1. NiPtSi$_{2}$ in Pmc2$_{1}$, orthorhombic, on the lattice of IrPtSi2: r²SCAN θ$_{D}$ from elastic constants 381.8 K
2. NbIrCo$_{2}$ in P4/mmm, tetragonal: HSEsol θ$_{D}$ from elastic constants 533.2 K
3. hcp scandium in P6$_{3}$/mmc, hexagonal: GGA-PBEsol θ$_{D}$ from elastic constants 380.3 K; vs experiment: Debye temperature = 360 K (compiled low-temperature limit)
4. LiBSe$_{2}$ in I$\bar{4}$2d, tetragonal: SOGGA11 θ$_{D}$ from elastic constants 320.1 K
5. Ba$_{2}$Cu$_{3}$O$_{5}$ in Cmmm, orthorhombic: r²SCAN θ$_{D}$ from elastic constants 378.7 K
6. InGa$_{3}$AsP$_{3}$ in Amm2, orthorhombic: PET-OMat-S (machine-learned potential) θ$_{D}$ from elastic constants 343.2 K
7. KNaPH in P3m1, trigonal: GGA-PBEsol θ$_{D}$ from elastic constants 277.5 K
8. RuWO$_{5}$ in Pmma, orthorhombic: GGA-PBEsol θ$_{D}$ from elastic constants 508.4 K